DFT results

compound, symmetry, case, measured, method, result
orthorhombic ScWO4, Cmmm, -, -, r²SCAN+U, ρ_calc 6.93 g/cm^3
AgLuTe2, P3m1, -, -, DFT-r2SCAN, total magnetic moment per atom 0.0 μB per atom
monoclinic Ni2Be2B3, C2/c, -, -, DFT-PBE, ρ_calc 5.21 g/cm^3; E_coh 5.19 eV per atom; N(EF) 0.21 per eV per atom
tetragonal lithium metagallate, I41/amd, -, LiGaO2 (Pna21): volume 10.75 Å³/atom (diffraction), MACE-MPA-0 (machine-learned potential), cell volume per atom 9 Å^3/atom
"crystal of GaP grown under hydrogen at 10^0 bar, anion share 0 and a temperature of 1000 °C, with beryllium doping of 10^17.7 per cm³", -, -, -, VASP (PBEsol with hybrid band edges), log10 of the p-type carrier density in 1/cm³ 17.64; log₁₀(compensating charge density/cm⁻³) 14.43; common logarithm of the solubility per cubic centimeter 19.73; chemical-potential supersaturation -0.774 eV
monoclinic FeAl3O6, Pm, -, -, DFT-r2SCAN, enthalpy of formation -2.8 eV per atom
monoclinic Rb3Ta2AsS11, Cc, -, -, r²SCAN+rVV10, ρ_calc 3.96 g/cm^3; energy above the convex hull of competing phases -19 meV/atom; E_coh 4.30 eV per atom
ScInTe3, Fddd, -, -, r²SCAN+rVV10, ρ_calc 5.74 g/cm^3; energy above the convex hull of competing phases 74 meV/atom; E_coh 3.73 eV per atom
cubic caesium silver iron chloride, -, -, -, r²SCAN+rVV10, saturation magnetization 0.00 T
orthorhombic TaNbOs, Cmmm, -, -, DFT-r2SCAN, enthalpy of formation -0.3 eV per atom
Ta2CoC MAX phase, -, -, -, DFT-r2SCAN, K0 219 GPa
monoclinic K3Mn2SbO6, C2/m, -, -, r²SCAN+U, maximum on-site magnetic moment 4.30 μ_B; saturation magnetization 0.00 T; ferromagnetic stabilization energy relative to the lowest competing magnetic order -12.2 meV per magnetic atom
tetragonal TiNbRu2, P4/mmm, -, -, SevenNet-l3i5 (machine-learned potential), lowest zone-center optical phonon frequency (negative if imaginary) -65.90 cm⁻¹
hexagonal lithium fluoride, P6422, -, -, DFT-HSE06, total magnetic moment per atom 0.0 μB per atom
cubic strontium difluoride, -, -, -, HSE06@PBE, calculated band gap 9.1 eV
TeBr2, P42/mnm, -, -, PET-OMAD-S+D3(BJ) (machine-learned potential), cell volume per atom 37 Å^3/atom
orthorhombic RbKNa, Imma, -, -, r²SCAN+rVV10, total magnetic moment per atom 0.0 μB per atom
Ba2GaSbO6, Fm-3m, -, -, DFT-r2SCAN, enthalpy of formation -2.4 eV per atom
orthorhombic Sm2CuIn3, Pmm2, -, -, "the Hubbard-I limit (on PBEsol, with multiplets scaled to measurement)", energy of the unoccupied 4f level above the Fermi level 0.69 eV; mean lanthanide oxidation state in the Hubbard-I limit 3
wurtzite magnesium selenide, -, -, "MgSe (Fm-3m): formation enthalpy -293 kJ/mol (powder, tabulated experimental enthalpy)", DFT-PBE, enthalpy of formation -1.3 eV per atom
triclinic LiFeF4, P-1, transition: Curie, -, "r²SCAN linear response, Monte Carlo", linear-response Curie temperature TC 266 K
rhombohedral YGeSbO6, R3, -, -, "a calculation of effective masses (r²SCAN on HSE06's structure, without spin-orbit coupling)", average hole effective mass 5.73 mₑ; electron density-of-states effective mass 0.46 mₑ; smallest principal value of the conduction-band effective mass tensor 0.42 mₑ; largest principal value of the conduction-band effective mass tensor 0.59 mₑ; interband spacing to the next-higher band at the electron band edge 2.39 eV; hole DOS mass 17.80 mₑ
AlBO3, P21/c, -, -, r²SCAN0, enthalpy of formation -3.0 eV per atom
Rb2HgSnTe4, I-42m, -, -, r²SCAN+rVV10, G-modulus 12 GPa; elastic modulus 30 GPa